When unstrained RuAl (Pm-3m) is measured, the band gap is 0 eV (metallic, no gap). B2 ruthenium aluminide (uniaxial ε_[110] = +2.4%, ε_⊥ = 0) was studied in PBE, where its calculated energy band gap equals 0.00 eV.
Within HSE06, cubic scandium trifluoride is found to have a calculated energy band gap of 8.82 eV.
Measurements on Sb2O3 (senarmontite, Fd-3m) find a band gap of 4.2 eV. Within r²SCAN+rVV10, antimony(III) oxide (Pmn2_1, No. 31) is found to have a calculated energy band gap of 3.05 eV.
strontium nitride hydride (R-3m, No. 166) (uniaxial [11-20] strain of +2.4%) was studied in vdW-DF-cx, where its calculated energy band gap equals 1.82 eV.
Within HSE06, In1 N3 Sc1 Y1 (P3m1, No. 156) is found to have a calculated energy band gap of 2.17 eV.
Lu1 Na1 Sn1 (F-43m, No. 216) was studied in r2SCAN, where its calculated energy band gap equals 0.96 eV.
As measured, BP (F-43m) has a band gap of 2.0 eV (zinc blende). zinc-blende boron phosphide was studied in WC, where its calculated energy band gap equals 1.14 eV.
Within HSE06, Hg1 S4 Sb2 (C2/m, No. 12) is found to have a calculated energy band gap of 1.83 eV.
cristobalite-type boron phosphate (I-4, No. 82) (pressure: 4 GPa) was studied in HSE06@PBE, where its calculated energy band gap equals 9.66 eV.
Within HSE06@PBE, the (110) surface of CsKO (F-43m) (9.3 Å film) is found to have a calculated energy band gap of 2.32 eV.
Br1 Ca2 F2 I1 (P4mm, No. 99) was studied in DD-r²SCANH with spin-orbit coupling, where its calculated energy band gap equals 6.25 eV.
Experiment gives MnSe (NaCl type, Fm-3m) a band gap of 2.5 eV. Within HSE06, manganese(II) selenide (P-3m1, No. 164) is found to have a calculated energy band gap of 2.77 eV.